First-principles data

Pb6MgSe7 (I4/mmm, No. 139) was studied in PBEsol, where its volume per atom equals 27.5 Å^3/atom. Within r²SCAN, Li2YReN4 (C2) is found to have a volume per atom of 14.1 Å^3/atom. NiGaSe2 (P-4m2) (at 1.5 GPa) was studied in mBEEF, where its volume per atom equals 20.6 Å^3/atom. Within r²SCAN, Mo3In (Pm-3n) is found to have a volume per atom of 16.5 Å^3/atom. CsLiPbS2 (C2/m, No. 12) was studied in r2SCAN+rVV10, where its volume per atom equals 30.4 Å^3/atom. BaMoCoP2 (I-4m2, No. 119) was studied in r²SCAN, where its volume per atom equals 19.9 Å^3/atom. Within PET-OMat-S (machine-learned potential), CoNiCu3Al5 (P4mm, No. 99) is found to have a volume per atom of 12.6 Å^3/atom. gamma-CuBr (F-43m) was studied in PBE0, where its volume per atom equals 23.5 Å^3/atom. Experimentally, CuBr (F-43m) has a volume of 23.03 Å³/atom (diffraction).